Crystal & Symmetry & System & Theory & Remark & Result & observed \\
\hline
BaSnS$_{3}$(011) surface & Pnma & S termination above Sn & r²SCAN+rVV10 & - & energy of occupied surface states above the valence band maximum 0.22 eV; direction-averaged surface stress (tensile positive) 0.5 N/m & - \\
HfNb$_{2}$WC$_{3}$ & R3m & Mo$_{Nb}$ (3-fold site), sublattice concentration 1/14 & HISS & - & D(E) averaged from about 0.4 eV below to about 0.4 eV above E$_{F}$ 0.169 states/eV per atom & - \\
ordered ZrIn$_{0.5}$Al$_{0.5}$ & P4/mmm & (100) in-plane biaxial strain of -1% & DFT-PBEsol & - & lowest ω$_{opt}$(Γ) (< 0 if imaginary) 105.9 cm-1 & - \\
LuFe2O4 & Pm & - & DFT-HSE06 & - & calculated bandgap 1.55 eV & LuFe2O4 (R-3m): optical gap = 0.5 eV (roughly, the onset of charge transfer from Fe²⁺ to Fe³⁺, at an unstated temperature, from optical transmittance, on a single crystal) \\
TiFe$_{6}$Ga & P4/mmm & - & DFT-r2SCAN & - & L* value 79; redness (a*) 2; color parameter b* 0.00; C* (CIELAB color) 2 & - \\
Ga$_{2}$SnI$_{6}$ & R3 & - & rVV10 & - & calculated bandgap 1.61 eV & - \\
Sr2RuAuN & P4/mmm & - & DFT-r2SCAN & - & NN Ru–N separation 1.89 Å; NN Sr–N separation 2.70 Å; NN Sr–Au separation 3.29 Å & - \\
Cs$_{3}$Tb$_{2}$DyS$_{6}$ & C2/m & F$_{S}$, atomic position 4i: 0.23, 0, 0.68 & r²SCAN+rVV10 with HSE06 band edges & 4f levels left out & charge-state transition level (+/0) referenced to the VBM 2.95 eV; charge-state transition level (+/0) under the CBM 0.05 eV & - \\
CaZn$_{2}$Al$_{2}$(110) surface & P4/nmm & 4.1 Å thick & OFR2 & - & workfunction 3.56 eV & - \\
cubic scandium oxide & - & V$_{O}$-Zr$_{Sc}$ pair & DFT-r2SCAN & - & lowest calculated energy vs. the NN pair (charge +3, separation 4.65 Å) -0.47 eV; lowest calculated energy vs. the NN pair (charge +3, separation 4.8 Å) -0.34 eV & - \\
EuGe$_{3}$ & P6$_{3}$/mmc & - & DFT-r2SCAN & - & per-atom electron population of the occupied Ge(4p) states 2.5; occupied Ge 4p band center relative to the Fermi level -3.45 eV & - \\
SrCuTiSe$_{3}$ & Cmcm & - & DFT-r2SCAN & - & energy above hull (E$_{hull}$) 54 meV atom⁻¹; cohesive energy 4.38 eV atom⁻¹; mass density 5.52 g cm⁻³ & - \\
Ca$_{2}$VO$_{3}$ & P$\bar{3}$m1 & - & r²SCAN+U & - & average volume per atom 12.3 Å³/atom & - \\
Ba$_{2}$OsOF$_{6}$ & Cc & - & DFT-r2SCAN & - & electron effective mass along the c axis 0.17 mₑ & - \\
Co2SiGe2 & P-3m1 & - & DFT-r2SCAN & - & formation enthalpy -0.07 eV atom⁻¹ & - \\
C$_{13}$H$_{18}$N$_{2}$O$_{6}$ & P$\bar{1}$ & - & r²SCAN+rVV10 & - & electron effective mass m$_{n}$* (density of states) 7.3 mₑ; effective density of states for electrons at T = 300 K 5e+20 per cm³; CB1–CB2 separation 0.05 eV; hole effective mass m$_{p}$* 3.5 mₑ; m$_{h}$* (DOS) 6.1 mₑ; effective valence band density of states (300 K) 3.8e+20 per cm³ & - \\
spinel Y$_{2}$CdS$_{4}$ & - & - & r²SCAN+rVV10 & - & Bader volume averaged over Y sites 14.3 Å^3; Bader volume averaged over Cd sites 21.1 Å^3; Bader volume averaged over S sites 31.6 Å^3 & - \\
MoSeS (molybdenum sulfide selenide) & P$\bar{3}$m1 & - & HSE06+SOC & - & undoped a-axis Seebeck coefficient at 900 K -57 μV/K; thermoelectric power of the undoped crystal parallel to the c axis at 600 K -848 μV/K; thermoelectric power of the undoped crystal parallel to the c axis at 900 K -674 μV/K & - \\
Rb$_{2}$NiPd$_{3}$F$_{12}$ & C2 & - & DFT-HSE06 & - & maximum absolute local magnetic moment on Ni (atomic-sphere integration) 1.74 Bohr magnetons; maximum absolute local magnetic moment on Pd (atomic-sphere integration) 1.43 Bohr magnetons; maximum absolute local magnetic moment on F (atomic-sphere integration) 0.10 Bohr magnetons & - \\
PbSr3S4 & P4/mmm & - & DFT-r2SCAN & - & calculated smallest valence-to-conduction band gap at the same k-point 1.738 eV & - \\
ScCu–AlN (0001) interface & - & - & r²SCAN with HSE06 band edges & this method failed its lab check & n-type Schottky barrier 3.01 eV; p-type Schottky barrier 2.60 eV & - \\
Nb$_{2}$CoSi$_{2}$ & Immm & - & DFT-r2SCAN & - & elastic modulus c$_{44}$ 166 GPa; elastic modulus c$_{55}$ 112 GPa; elastic modulus c$_{66}$ 169 GPa & - \\
MgGa2S4 & R-3m & - & r²SCAN+rVV10 & - & bulk modulus 43 GPa & - \\
Cu2WO4 & P-1 & electrons & r²SCAN+SOC & The undoped crystal's own electrons and holes change the coefficient by 10 μV/K or more up to 10¹⁸ per cm³ at 900 K, and the second set's often at heavier doping and lower temperature too. Those values hang on the gap, and on giving electrons and holes the same relaxation time. r2SCAN usually makes a gap too narrow. HSE06 gives these bands a gap of 2.29 eV & thermoelectric power (TEP) at 600 K with doping of 1e+18 per cubic centimetre -770 μV/K; thermoelectric power (TEP) at 600 K with doping of 1e+19 per cubic centimetre -572 μV/K; thermoelectric power (TEP) at 600 K with doping of 1e+20 per cubic centimetre -374 μV/K; thermoelectric power (TEP) at 600 K with doping of 1e+21 per cubic centimetre -178 μV/K & - \\
2H-tungsten disulfide & P6$_{3}$/mmc & Ni$_{W}$ & r²SCAN+rVV10 with HSE06 band edges & - & charge-state transition level (0/-) referenced to the VBM 0.70 eV; charge-state transition level (0/-) under the CBM 0.88 eV; charge-state transition level (-/2-) referenced to the VBM 1.30 eV; charge-state transition level (-/2-) under the CBM 0.28 eV & - \\
Er2LuC2 & P-3m1 & - & DFT-r2SCAN & - & formation enthalpy -0.51 eV atom⁻¹ & - \\
SrAu$_{3}$Al$_{2}$ & Cmcm & - & DFT-r2SCAN & - & per-atom electron population of the occupied Au(5d) states 9.7; occupied Au 5d band center relative to the Fermi level -5.20 eV; per-atom electron population of the occupied Al(3p) states 2.7; occupied Al 3p band center relative to the Fermi level -3.68 eV & - \\
Rb$_{3}$NdV$_{2}$O$_{8}$ & P$\bar{3}$m1 & - & DFT-r2SCAN & 4f levels left out & energy above hull (E$_{hull}$) 0.0 meV atom⁻¹; mass density 4.10 g cm⁻³ & - \\
Y4Ag & I4/mmm & - & DFT-PBEsol & - & calculated bandgap 0.00 eV & - \\
KBa$_{2}$CaHf$_{3}$TaO$_{12}$ & P1 & - & DFT-HSE06 & - & calculated bandgap 4.50 eV & - \\
Rb$_{2}$Cr$_{2}$O$_{7}$ (rubidium dichromate) & C2/c & - & r²SCAN shifted to the HSE06 gap & - & RI (long-wavelength limit) 1.87; ε$_{∞}$ 3.51; refractive index at 589 nm 1.94; Δn (long-wavelength limit) 0.081; Δn(589 nm) 0.088; Abbe number V$_{d}$ 19 & Rb2Cr2O7 (phase not stated): refractive index = 1.824 (at 589 nm, greatest principal value) \\
orthorhombic yttrium fluoride & - & Ca$_{Y}$ & r²SCAN with HSE06 band edges & further charges may be stable & full width at half maximum of the emission band at 300 K for electron capture at charge 0 1.01 eV & - \\